We ran PBEsol on rock-salt calcium selenide [Fm-3m, #225] and found that its cell parameter a is 5.867 Å, its mass per unit volume is 3.915 g cm⁻³, its average nearest-neighbour interatomic distance is 2.934 Å, its minimum first-shell distance around Se is 2.934 Å and its longest center-to-vertex distance in the Se coordination polyhedron is 2.934 Å. Measurements on it find a = 5.91 Å (host lattice for dilute Eu2+ doping) and a density of 3.82 g/cm³.
When NiPd3 [Pnma, #62] is calculated with r2SCAN, the mass per unit volume is 11.10 g cm⁻³, the formation energy with respect to competing phases is 53 meV/atom, the cohesive energy E_c is 4.21 eV/atom and the density of states at the Fermi energy is 0.94 per eV per atom.
When post-perovskite NaCoF3 is calculated with r2SCAN+U, the cell volume per atom is 11.4 Å³/atom. Measurements on NaCoF3 (Pnma) find a volume of 11.83 Å³/atom (293 K, diffraction).
When the (100) rutile iridium dioxide surface (6.8 Å slab) is calculated with BLYP, the surface energy σ is 1.81 J/m².